Calculated properties

1. MnSiF6 [R-3]: PBE+U E_f -3.34 eV atom⁻¹
2. sodium hydride (NaH) [Fm-3m]: AM05 harmonic mean of the directional hole effective masses 1.343 m₀
3. Ho2Cu3AuSi4 [P-4m2]: r2SCAN meta-GGA E_f -0.62 eV atom⁻¹
4. ClGaTe [Pnnm]: vdW-DF-cx E_f -0.74 eV atom⁻¹
5. Ag3K2S3Tl [Cmcm]: r²SCAN+rVV10 E_f -0.60 eV atom⁻¹
6. ErIn5Rh [P4/mmm]: r2SCAN meta-GGA ρ 8.90 g/cm^3, energy relative to competing phases -21 meV per atom, density of states at the Fermi level 0.29 per eV per atom
7. Be2MgNi2 [I4/mmm]: r2SCAN meta-GGA E_f -0.01 eV atom⁻¹
8. BrErO [R-3m]: r²SCAN+rVV10 ρ 7.28 g/cm^3, energy relative to competing phases 12 meV per atom
9. GePbS3 [P2_1/c]: r2SCAN meta-GGA E_f -0.53 eV atom⁻¹
10. H6Li2MnO6 [P1]: r²SCAN+rVV10 E_f -1.52 eV atom⁻¹
11. BrClO6Rb2 [Cm]: DFT (PBEsol) E_f -0.81 eV atom⁻¹
12. A15 Zr3Au [Pm-3n]: r2SCAN meta-GGA volume 20.9 Å³ per atom [observed: volume = 20.64 Å³/atom (diffraction)]
13. Ge4HfN8Si [R3m]: DFT (PBEsol) static dielectric constant κ 16.7
14. AlCsF6KLi [F-43m]: r2SCAN meta-GGA ρ 3.85 g/cm^3, cohesive energy E_c 4.60 eV atom⁻¹
15. BaCrO6Te [Cc], double counting: following, kelvin: 600: PBEsol+DMFT at 600 K, paramagnetic DMFT band gap in the paramagnetic phase 0.3 eV, largest screened local moment along one axis from paramagnetic DMFT 2.0 Bohr magnetons, largest single-axis instantaneous local moment from dynamical mean-field theory 2.33 Bohr magnetons
16. Li2CuPb [F-43m]: DFT (PBEsol) lowest zone-center optical phonon frequency (negative if imaginary) 124.9 cm-1
17. AlF5Tl2 [P4/mmm]: r2SCAN meta-GGA ρ 6.06 g/cm^3, energy relative to competing phases 8 meV per atom, cohesive energy E_c 4.44 eV atom⁻¹
18. ordered AlP0.5As0.5 [P3m1], biaxially strained by +3.6% in the (0001) plane: DFT-LDA volume 22.4 Å³ per atom
19. H3MnRb [P6_3/mmc]: r²SCAN+rVV10 calculated E_g^dir 2.12 eV
20. BiS3Sb [Cm], two-dimensional structure, 1 monolayer: PBE+D3(BJ) cleavage energy E_cl 0.35 J m⁻²
21. AlGa4Ir4Nb4 [P-43m]: r2SCAN meta-GGA net spin moment 0.00 μ_B/atom
22. calcium metaborate (CaB2O4) [C2/c]: r2SCAN meta-GGA E_f -2.91 eV atom⁻¹ [observed: CaB2O4 (Pbcn): formation enthalpy = -2030.9 kJ/mol (single crystal, 298 K)]
23. AuRbTe [P6_3/mmc]: PET-OMAD-S (machine-learned potential) volume 33.0 Å³ per atom [observed: volume = 32.81 Å³/atom (diffraction)]
24. ISV [P2_1/m], double counting: following, kelvin: 600: PBEsol+DMFT at 600 K, paramagnetic paramagnetic DMFT band gap 0.0 eV, DMFT mass renormalization 4.1, DMFT electronic specific heat coefficient per formula unit 49.6 mJ/(mol K²), largest screened local moment along one axis from paramagnetic DMFT 1.9 Bohr magnetons, largest single-axis instantaneous local moment from dynamical mean-field theory 2.38 Bohr magnetons